r2SCAN+rVV10 predicts that amorphous Zr61Si29Y10 oxide (remark: a learned potential made the glass) has a harmonic heat capacity at 100 K of 0.195 J g⁻¹ K⁻¹, a harmonic heat capacity at 150 K of 0.304 J g⁻¹ K⁻¹, a harmonic heat capacity at 200 K of 0.389 J g⁻¹ K⁻¹, a harmonic heat capacity at 250 K of 0.454 J g⁻¹ K⁻¹, a harmonic heat capacity at 300 K of 0.504 J g⁻¹ K⁻¹ and a harmonic heat capacity at 400 K of 0.571 J g⁻¹ K⁻¹.
r2SCAN gives Mg₄HfN₄ (C2/m) (no spin) a density ρ of 4.66 g/cm3 and a cohesive energy of 4.75 eV/atom.
r2SCAN+U+rVV10 predicts that ordered TiI₁.₅Cl₁.₅ (Pm) has a convex hull distance ΔE_hull of 36 meV per atom, a density ρ of 3.81 g/cm3 and an energy of formation including the spin-orbit interaction of -1.374 eV/atom.
r2SCAN+rVV10 predicts that the (100) surface of Ba2O (P4/nmm) (ending in half a plane of Ba2O over Ba2O) has a γ_surf of 0.40 J/m^2.
r2SCAN+rVV10 predicts that C6H6BrN5 (P21) has a V/N of 11.1 Å³ per atom. When it is measured, the volume is 11.60 Å³/atom (298 K, diffraction).
r2SCAN gives the (001) face of TaIrSi (Pnma) (7.3 Å film) a N(E) within ~0.2 eV of EF of 0.577 states/eV per atom.
an optimally tuned hybrid (PBE-based) predicts that Tl4As2S5 (Cm) has a short-range HFX fraction αSR (tuned) of 21.2 % and a quadratic spread of the Wannier function used to tune the functional of 2.86 Å².
DD-RSH-CAM predicts that Nb_Hf in Ca₆HfO₈ (Fm3̄m) has a (1+/0) defect level above the top of the valence band of 5.36 eV, a (1+/0) defect level below the bottom of the conduction band of 2.41 eV, a (0/1-) defect level above the top of the valence band of 6.23 eV, a (0/1-) defect level below the bottom of the conduction band of 1.54 eV, a (1-/2-) defect level above the top of the valence band of 6.92 eV and a (1-/2-) defect level below the bottom of the conduction band of 0.86 eV.
PET-OMAD-S (machine-learned potential) predicts that HgB₂GeO₆ (R3̄) (-2.25% biaxial strain in the (11-20) plane, other dimensions held) has a strain-induced change in total energy of 11.29 meV per atom and a mean in-plane stress σ∥ (positive = tensile) of -8.530 GPa.
r2SCAN+rVV10 with HSE06 band edges gives shcherbinaite-structured V₂O₅(001) with a Cu(111) overlayer an n-type barrier height of 0.47 eV.
r2SCAN gives Cr₃FeIr₁₂ (P4/mmm) a Fe-site Vzz of -0.64 ×10²¹ V/m² and an EFG asymmetry (Fe) of 0.00.
r2SCAN gives the (110) surface of Y5ScAl4 (P4/mmm) (5.0 Å film) a γ_surf of 1.12 J/m^2.
r2SCAN+rVV10 gives P-4m2 HgCdTe2(100) [zincblende (110)] on Cmc21 HfGeTe4(010) a work of separation W_sep of 0.16 J/m^2, a minimum distance across the interface d_min of 3.40 angstrom and an interface dipole potential of -0.16 eV.
r2SCAN+rVV10 predicts that amorphous Zn46In20Ga17Si17 oxide (remark: a learned potential made the glass) has a density ρ of 5.12 g/cm3.
r2SCAN+rVV10 gives the (001) face of TiSn₁₅H₆₄ (P1) a γ_surf of 0.08 J/m^2.
r2SCAN predicts that the (0001) surface of Ta2GaC MAX phase (P63/mmc) (ending in Ga over Ta and, on the other side, ending in Ta over C) has a surface energy γ̄ (mean of top and bottom surfaces) of 2.48 J/m^2 and an average tensile surface stress (τ11 + τ22)/2 of 1.5 N/m.